CsI (Pm-3m, Z = 1, traces of 0.01% Na, 0.05% Rb) by measurement -> volume of the unit cell 95.31 Å³, or 47.65 Å³ per atom
Mg2SiO4 (Pnma, Z = 4, diffraction) by measurement -> volume of the unit cell 290.3 Å³, or 10.37 Å³ per atom
Pd5InAs (P4/mmm, Z = 1, powder XRD) by measurement -> volume of the unit cell 111.1 Å³, or 15.86 Å³ per atom
LaPt3 (Pm-3m, 4 atoms per cell, diffraction) by measurement -> volume of the unit cell 67.64 Å³, or 16.91 Å³ per atom
Cs2I4O11 (P21/c, 68 atoms per cell, 293 K, diffraction) by measurement -> volume of the unit cell 1312 Å³, or 19.29 Å³ per atom
NiO (Fm-3m, 8 atoms per cell, powder XRD) by measurement -> volume of the unit cell 72.51 Å³, or 9.06 Å³ per atom
Mn2C7S2O7 (P212121, 72 atoms per cell, 100 K, diffraction) by measurement -> volume of the unit cell 1148 Å³, or 15.94 Å³ per atom
SbH10C2I4NO2 (P21/c, 80 atoms per cell, 85 K, diffraction) by measurement -> volume of the unit cell 1304 Å³, or 16.30 Å³ per atom
Tl2CuF4 (K2NiF4 type, I4/mmm, 14 atoms per cell) by measurement -> volume of the unit cell 240.8 Å³, or 17.20 Å³ per atom
Ta3Au (A15, Pm-3n, Z = 2) by measurement -> volume of the unit cell 142.6 Å³, or 17.82 Å³ per atom
Pt2Ge (Fe2P type, P-62m, 9 atoms per cell) by measurement -> volume of the unit cell 136.4 Å³, or 15.16 Å³ per atom
CaSe (Fm-3m, 8 atoms per cell) by measurement -> volume of the unit cell 208.2 Å³, or 26.03 Å³ per atom
H6C5O3 (P212121, Z = 4, 240 K, diffraction) by measurement -> volume of the unit cell 536.2 Å³, or 9.58 Å³ per atom
CeRhSb (orthorhombic epsilon-TiNiSi type, Pnma, 12 atoms per cell, 300 K, Pnma setting, powder XRD) by measurement -> volume of the unit cell 268.5 Å³, or 22.38 Å³ per atom
CeCoSi (tetragonal CeFeSi type, P4/nmm, 6 atoms per cell, powder X-ray diffraction) by measurement -> volume of the unit cell 114.7 Å³, or 19.11 Å³ per atom
Nd2O3 (A-type (hexagonal La2O3 type), P-3m1, 5 atoms per cell) by measurement -> volume of the unit cell 76.75 Å³, or 15.35 Å³ per atom